LDA run on Al3GaP4 [P-43m] (remark: doubtful: it includes the strain energy of another functional's geometry) finished: mixing energy relative to GaP and AlP in the F-43m structure = 2.864 meV per atom
r2SCAN run on ScLa2P2 [P4/nmm] finished: largest site-resolved magnetic moment = 0.22 μB, magnetisation μ_0M = 0.00 T, magnitude of the spin polarisation P at the Fermi energy = 0.0 %, magnetic energy difference ΔE = E_other − E_FM (lowest-energy other order) = -1.7 meV per magnetic atom
r2SCAN run on GaHo3C [Pm-3m] finished: ρ = 8.62 g/cm^3, energy relative to the most stable decomposition products = -48 meV per atom, total density of states (TDOS) at E_F = 0.07 per eV per atom
PBEsol run on CdMgSSe [R3m], +2.4% strain applied along the [0001] axis finished: average transverse strain = -0.710 %
r²SCAN+rVV10 run on marcasite-type OsSb2 finished: average volume per atom = 21.4 A^3/atom; vs measured: volume 21.24 Å³/atom (298 K, diffraction)
HSE06@PBE run on zinc-blende CdSe [F-43m], -2.4% uniaxial strain along [001] finished: calculated lowest direct bandgap = 1.313 eV; vs measured: unstrained CdSe (zincblende, F-43m): band gap 1.7 eV (300 K)
rigid-ion Morse (force field) run on Zn4MgO5 [I-4] finished: Voigt–Reuss–Hill shear modulus = 36.27 GPa, Young's modulus (Voigt–Reuss–Hill average) = 100.4 GPa, c11 = 182.8 GPa, c12 = 116.7 GPa, c13 = 135.5 GPa, c33 = 164.0 GPa
PBEsol, Reuss's bound at 300 K run on Tl2MgSr [Fm-3m] finished: bulk modulus in the Reuss approximation at 300 K calculated with the PBEsol functional = 32.5 GPa
r2SCAN run on HfN [P6_3/mmc] finished: frequency of the lowest Γ-point optical mode (negative values denote imaginary frequencies) = 127.1 1/cm, phonon-limited basal-plane resistivity at 300 K = 32.05 μΩ-cm, phonon-limited resistivity along the c axis at 300 K = 8.860 μΩ-cm, electron-phonon interaction constant lambda = 0.428, electron MFP at 300 K = 8.401 nm; vs measured: HfN (Fm-3m): resistivity 33 μΩ cm (295 K, handbook value); HfN (NaCl type, Fm-3m): resistivity 32 μΩ cm
r2SCAN run on BeFeB [P4/nmm] finished: bulk elastic modulus = 219 GPa
LDA run on Al6TiTa [Cmmm] finished: density of states within about 0.4 eV of the Fermi energy = 0.312 states/eV per atom, Voigt–Reuss–Hill shear modulus = 106.7 GPa, Young's modulus (Voigt–Reuss–Hill average) = 252.1 GPa, Γ-point frequency of the computational cell's topmost phonon branch = 391.3 1/cm, ν_VRH = 0.181, speed of sound (longitudinal, polycrystalline) = 7.170 km/s
PET-OMAD, anharmonic (SCPH), static frequency at 300 K (on a structure that the potential relaxed and DFT didn't) run on AgCs2F3 [Immm], temperature: 300 finished: static SCPH frequency of the lowest zone-center optical mode at 300 K using an MLIP = 42 1/cm
r2SCAN run on beta-brass (ZnCu), (111)-plane biaxial strain: +1% finished: density of states within about 0.2 eV of the Fermi energy = 0.238 states/eV per atom, mean carrier speed at the Fermi energy = 13.87 10⁵ m/s, polarization-averaged intraband plasma energy = 9.868 eV, ħω_p,ab = 9.856 eV, Drude ħω_p (c-axis component) = 9.891 eV, direction-averaged ρλ = 7.130 10⁻¹⁶ Ω m²
PBEsol run on A15 V3As finished: bulk elastic modulus = 213 GPa
PBEsol run on BaSe3 [P-42_1m] finished: average volume per atom = 26.9 A^3/atom; vs measured: volume 28.15 Å³/atom (diffraction)
HSE06 run on BaB2F8 [I4/m] finished: calculated band gap E_g = 10.05 eV
r²SCAN+rVV10 run on GaCa2SeBr5 [P3m1] finished: average electron effective mass = 0.25 m0
PW91 run on Ti2CSn MAX phase, uniaxially strained by +2% along [0001], zero transverse strain finished: density of states within about 0.2 eV of the Fermi energy = 0.483 states/eV per atom
r²SCAN+D4 run on CdBr2 [R-3m] finished: average volume per atom = 29.3 A^3/atom
r²SCAN+U+rVV10 run on AgWF8 [P63mc] finished: largest site-resolved magnetic moment = 0.37 μB, magnetisation μ_0M = 0.00 T, magnetic energy difference ΔE = E_other − E_FM (lowest-energy other order) = -43 meV per magnetic atom
rev-vdW-DF2 run on WSTe [R3m], 2D sheet, 3-layer-thick film finished: energy of cleavage = 0.61 J/m2
r2SCAN run on Zn3Lu [P6_3/mmc] finished: net magnetic moment μ = 0.00 μ_B/atom
PET-OMAD-S (machine-learned potential) run on CsCl-type AlNi (remark: without LO-TO splitting) finished: highest phonon wavenumber at q = 0 (without LO–TO splitting) = 297 1/cm
PET-OMAD-S (machine-learned potential) run on alpha-GaCuO2, at 5 gigapascals finished: c44 = 20.54 GPa, ν_VRH = 0.363, speed of sound (longitudinal, polycrystalline) = 6.322 km/s, v_t (polycrystal) = 2.933 km/s, θ_D from elastic constants = 448.0 K